DFT results

## K3ClBr2 [P-3m1, no. 164]
G0W0+BSE results
binding energy of the lowest direct exciton: 0.982 eV
energy of the lowest bright exciton: 6.648 eV
refractive index at 589 nm with excitons: 1.617

## TlScF6 [R-3]
HSE06+BSE results
binding energy of the lowest direct exciton: 1.868 eV
energy of the lowest bright exciton: 4.501 eV
refractive index at 589 nm with excitons: 1.684

## GaAlSeS [P-3m1, no. 164], two-dimensional (2D) nanosheet, 1 ML
HSE06+BSE results
binding energy of the lowest direct exciton: 0.751 eV
energy of the lowest bright exciton: 2.704 eV

## CuC2N3 [Cmcm], +2.4% shear strain between [001] and [100]
HSE06+BSE results
binding energy of the lowest direct exciton: 0.500 eV
reflectance at 589 nm: 17.36 %
refractive index at 589 nm: 2.429

## GaVO4 [F-43m]
HSE06+BSE results
binding energy of the lowest direct exciton: 2.774 eV
energy of the lowest bright exciton: 3.133 eV
refractive index at 589 nm with excitons: 1.763

## RbK2LaBr6 [R3, no. 146], -0.5% (0001) biaxial strain
HSE06+BSE results
remark: doubtful
binding energy of the lowest direct exciton: 2.024 eV
energy of the lowest bright exciton: 3.823 eV
refractive index at 589 nm with excitons: 1.798

## fcc argon, -0.8% (111) biaxial strain
HSE06+BSE results
binding energy of the lowest direct exciton: 2.435 eV
energy of the lowest bright exciton: 7.766 eV
refractive index at 589 nm with excitons: 1.400
expt.: unstrained Ar (fcc, Fm-3m): exciton binding energy = 2.36 eV (Wannier series Rydberg from n>1 states; n=1 exciton deviates, exciton series spectra); unstrained Ar (solid, Fm-3m): refractive index = 1.29 (at 488 nm, 60 K)

## ordered Sc0.25Al0.75N [R3m, no. 160], -2.25% (11-20) biaxial strain
HSE06+BSE results
binding energy of the lowest direct exciton: 0.531 eV
energy of the lowest bright exciton: 3.870 eV
refractive index at 589 nm with excitons: 2.358

## BaCaTe2 [P63/mmc]
HSE06+BSE results
binding energy of the lowest direct exciton: 0.362 eV

## Li7TaO6 [R3, no. 146], (0001) biaxial strain, ε∥ = +2.4%, ε⊥ = 0
HSE06+BSE results
binding energy of the lowest direct exciton: 1.903 eV
energy of the lowest bright exciton: 4.197 eV
refractive index at 589 nm with excitons: 2.003

## lutetium vanadate (LuVO4) [Cmcm, no. 63]
HSE06+BSE results
remark: doubtful
binding energy of the lowest direct exciton: 1.323 eV
energy of the lowest bright exciton: 3.796 eV
refractive index at 589 nm with excitons: 2.086

## C3H6MoN2O6 [P2_1/m, no. 11]
G0W0+BSE results
binding energy of the lowest direct exciton: 2.681 eV
refractive index at 589 nm with excitons: 1.732

## lithium silicofluoride (Li2SiF6) [P-31m, no. 162]
HSE06+BSE results
binding energy of the lowest direct exciton: 2.436 eV
energy of the lowest bright exciton: 9.271 eV
refractive index at 589 nm with excitons: 1.460

## ilmenite-type LiNbO3 [R-3], -1% biaxial strain in the (11-20) plane
HSE06+BSE results
binding energy of the lowest direct exciton: 0.954 eV
energy of the lowest bright exciton: 4.616 eV
refractive index at 589 nm with excitons: 2.207
expt.: unstrained LiNbO3 (R3c): refractive index = 2.2 (at 1550 nm)

## Li2TaBiO6 [R3, no. 146], applied [0001]–[11-20] shear of +3%
HSE06+BSE results
binding energy of the lowest direct exciton: 0.453 eV
reflectance at 589 nm: 19.07 %
refractive index at 589 nm: 2.551

## Sr2AlO3H [I4mm, no. 107], pressurized to 6 GPa
HSE06+BSE results
binding energy of the lowest direct exciton: 0.620 eV
energy of the lowest bright exciton: 5.383 eV
refractive index at 589 nm with excitons: 2.029

## C14H24Ge2 [C2/m, no. 12]
G0W0+BSE results
binding energy of the lowest direct exciton: 2.421 eV
refractive index at 589 nm with excitons: 1.635

## MgSiO3 [R3c], at 6 GPa
HSE06+BSE results
binding energy of the lowest direct exciton: 0.587 eV
energy of the lowest bright exciton: 7.408 eV
refractive index at 589 nm with excitons: 1.805
expt.: MgSiO3 (enstatite) at ambient pressure: refractive index = 1.66 (at 589 nm, single listed value)

## theta-aluminum(III) oxide
HSE06+BSE results
binding energy of the lowest direct exciton: 0.664 eV
energy of the lowest bright exciton: 6.224 eV
refractive index at 589 nm with excitons: 1.732
expt.: Al2O3 (R-3c): exciton binding = 0.13 eV (from a model of the critical points, by vacuum ultraviolet spectroscopy); Al2O3 (phase not stated): refractive index = 1.8 (at 589 nm)

## AlNH2 [P3m1]
HSE06+BSE results
binding energy of the lowest direct exciton: 0.993 eV
energy of the lowest bright exciton: 5.400 eV
refractive index at 589 nm with excitons: 1.959

## aluminum oxide bromide (AlOBr) [Pmmn, no. 59]
HSE06+BSE results
binding energy of the lowest direct exciton: 0.929 eV
refractive index at 589 nm with excitons: 2.011

## baria (BaO) [F-43m, no. 216]
HSE06+BSE results
binding energy of the lowest direct exciton: 0.625 eV
energy of the lowest bright exciton: 4.170 eV
refractive index at 589 nm with excitons: 2.079
expt.: BaO (Fm-3m): exciton binding energy = 56 meV, refractive index = 1.98 (at 589 nm, made by fusion)

## Be2BO3H [R-3c, no. 167], -1.5% (0001) biaxial strain
HSE06+BSE results
binding energy of the lowest direct exciton: 1.421 eV
energy of the lowest bright exciton: 6.417 eV
refractive index at 589 nm with excitons: 1.667

## lutetium disilicate (Lu2Si2O7) [C2/m, no. 12], applied [001]–[010] shear of +2.25%
HSE06+BSE results
remark: doubtful
binding energy of the lowest direct exciton: 1.005 eV
energy of the lowest bright exciton: 5.496 eV
refractive index at 589 nm with excitons: 1.844
expt.: Lu2Si2O7 (C2/m): refractive index = 1.74 (Ce-doped)